Calculated properties

gamma-indium monoselenide was studied in r2SCAN+rVV10, where its m$_{e}$* in the ab plane equals 0.15 mₑ and its electron mass parallel to the c-axis equals 0.095 mₑ. As measured, it has an electron mass of 0.138 m_e (gamma polytype, rhombohedral, in the basal plane, cyclotron mass measurement) and an electron mass of 0.081 m_e (layered, along c, cyclotron resonance).
Within r²SCAN, La$_{2}$BaO$_{4}$ [Cmcm] is found to have a specific heat at constant volume at 298 K of 0.325 J g⁻¹ K⁻¹.
Interstitial Ag in amorphous GeO2 was studied in HSE (remark: this method missed its lab check; a learned potential made the glass; often inside a band), where its std. dev. over sites, vertical level vs. VBM, 0 → -1 equals 0.62 eV.
C$_{17}$H$_{13}$N$_{3}$O$_{2}$S [P$\bar{1}$] was studied in r2SCAN+rVV10, where its principal EFG component V$_{zz}$ at the S site equals -21.3 ×10²¹ V/m², its S-site field-gradient asymmetry parameter equals 0.87, its S NQCC (absolute value) equals 35.7 MHz and its frequency of the uppermost S NQR line equals 20.0 MHz.
Within r2SCAN+rVV10 with HSE06 band edges, a F substitutional on Te (FTe) in SnMgCu$_{2}$Te$_{4}$ [I$\bar{4}$] (in the growth environment that most promotes this defect) (remark: further charges may be stable) is found to have a formation energy with the Fermi level at midgap of 2.31 eV.
Within r²SCAN, MgS$_{2}$ [Pa$\bar{3}$] is found to have an avg. Bader charge (Mg) of 1.69 e and an avg. Bader charge (S) of -0.85 e.
Within r²SCAN, Sn$_{3}$GaMg$_{4}$ [P4/mmm] is found to have a volume of 22.3 Å³/atom.
ordered CaPtIn$_{1.5}$Ga$_{0.5}$ [Cm] was studied in r²SCAN, where its Pt 5d orbital occupancy per atom equals 9.1, its occupied Pt 5d band center relative to the Fermi level equals -3.41 eV, its In 5s orbital occupancy per atom equals 1.2, its occupied In 5s band center relative to the Fermi level equals -5.79 eV, its In 5p orbital occupancy per atom equals 2.4 and its occupied In 5p band center relative to the Fermi level equals -2.95 eV.
Within r2SCAN+rVV10, C$_{30}$H$_{25}$BBr$_{3}$N$_{6}$Tl [R3] is found to have a principal EFG component V$_{zz}$ at the Tl site of -25.6 ×10²¹ V/m², a Tl-site field-gradient asymmetry parameter of 0.00, a principal EFG component V$_{zz}$ at the B site of -1.49 ×10²¹ V/m², a B-site field-gradient asymmetry parameter of 0.00, a B NQCC (absolute value) of 1.46 MHz and a frequency of the uppermost B NQR line of 0.732 MHz.
Electrons in the conduction band of GaBiO$_{3}$ [R3c] was studied in r2SCAN + SOC, where its Seebeck coefficient at 600 K and a carrier concentration of 1e+18 cm⁻³ equals -638 μV/K, its Seebeck coefficient at 600 K and a carrier concentration of 1e+19 cm⁻³ equals -440 μV/K, its Seebeck coefficient at 600 K and a carrier concentration of 1e+20 cm⁻³ equals -247 μV/K and its Seebeck coefficient at 600 K and a carrier concentration of 1e+21 cm⁻³ equals -88 μV/K.
Rh2Pd3 [R-3m] was studied in mBEEF, where its density of states within about 0.2 eV of the Fermi energy equals 1.571 states/eV per atom.
Within r2SCAN + SOC, electrons in the conduction band of AuSiP [R3m] (remark: The undoped crystal's own electrons and holes change the coefficient by 10 μV/K or more up to 10¹⁸ per cm³ at 900 K, and the second set's often at heavier doping and lower temperature too. Those values hang on the gap, and on giving electrons and holes the same relaxation time. r2SCAN usually makes a gap too narrow. HSE06 gives these bands a gap of 1.34 eV) is found to have a Seebeck coefficient at room temperature and a carrier concentration of 1e+18 cm⁻³ of -373 μV/K, a Seebeck coefficient at room temperature and a carrier concentration of 1e+19 cm⁻³ of -192 μV/K and a Seebeck coefficient at room temperature and a carrier concentration of 1e+20 cm⁻³ of -76 μV/K.
Within HSE, HfPb$_{2}$O$_{6}$ [P2$_{1}$/c] is found to have a calculated band gap of 1.94 eV.
Within r²SCAN, CuTaO3 [Pnma] is found to have a 11 component of the elastic stiffness tensor in Voigt notation of 249 GPa, a 12 component of the elastic stiffness tensor in Voigt notation of 96.9 GPa, a 13 component of the elastic stiffness tensor in Voigt notation of 187 GPa, a 22 component of the elastic stiffness tensor in Voigt notation of 386 GPa, a 23 component of the elastic stiffness tensor in Voigt notation of 127 GPa and a 33 component of the elastic stiffness tensor in Voigt notation of 354 GPa.
Within r2SCAN+rVV10, GaBiSr$_{2}$Se$_{5}$ [Cmc2$_{1}$] is found to have a total-energy difference E(nonpolar reference) − E(polar) of 149 meV atom⁻¹.
BiZnMg$_{14}$ [Amm2] was studied in r²SCAN, where its Bader volume averaged over Mg sites equals 16.3 Å³, its Bader volume averaged over Zn sites equals 35.4 Å³ and its Bader volume averaged over Bi sites equals 48.5 Å³.
Within r²SCAN, Zn$_{5}$Cd$_{2}$Se$_{7}$ [R3m] is found to have a ΔE$_{f}$ of -0.80 eV atom⁻¹.
The 119Sn Mössbauer spectrum of Sn3Br5F [C2/m] was studied in r2SCAN+rVV10, where its average Mössbauer isomer shift (IS) referenced to CaSnO$_{3}$ or SnO$_{2}$ equals 4.14 mm/s.
Within GGA-PBEsol, Ga$_{3}$Ru$_{2}$Sr [P6/mmm] (lattice fixed to that of CaRu$_{2}$Ga$_{3}$) is found to have a ρ × λ parallel to the c axis of 9.173 10⁻¹⁶ Ω m².
Sc$_{2}$Gd$_{3}$S$_{7}$ [Cm] was studied in HSE, where its calculated band gap equals 0.00 eV.
Within r²SCAN, Ga$_{4}$Li$_{3}$PdBa$_{2}$ [P$\bar{4}$m2] is found to have a volume of 23.3 Å³/atom.
Within r2SCAN+rVV10 with HSE06 band edges, P-4m2 InGaAs2(112) [zincblende (110)] on P-4m2 HgCdTe2(100) [zincblende (110)] is found to have a valence band offset ΔE$_{v}$ (positive if lower in HgCdTe$_{2}$) of 0.30 eV and a conduction band offset ΔE$_{c}$ (positive if lower in HgCdTe$_{2}$) of 0.43 eV.
A Na substitutional on Al (NaAl) in wurtzite aluminum nitride [P6$_{3}$mc] was studied in r2SCAN with HSE06 band edges (remark: further charges may be stable), where its number of unpaired electrons (q = -1) equals 1 and its number of unpaired electrons (q = -2) equals 0.00.
cadmoselite (cadmium selenide) (+1.6% equibiaxial strain in (11$\bar{2}$0)) was studied in r²SCAN, where its softest optical mode frequency at q = 0 (negative if unstable) equals 34.93 cm^-1, its mean κ$_{lat}$ (T = 300 K) equals 8.579 W m⁻¹ K⁻¹, its lattice thermal conductivity perpendicular to the c axis at room temperature equals 8.280 W m⁻¹ K⁻¹, its κ$_{L}$ along the c axis at room temperature equals 9.179 W m⁻¹ K⁻¹ and its κ$_{l}$,avg (300 K, no isotope scattering) equals 8.799 W m⁻¹ K⁻¹. As measured, CdSe (hexagonal, P63mc) has a thermal conductivity of 6.9 W/(m K) (single crystal, along c, undoped). As measured, unstrained CdSe (hexagonal, point group 6mm, P63mc) has a thermal conductivity of 6.2 W/(m K) (single crystal, in the basal plane, 293 K). As measured, unstrained CdSe (wurtzite, P63mc) has a thermal conductivity of 6.2 W/(m K) (single crystal).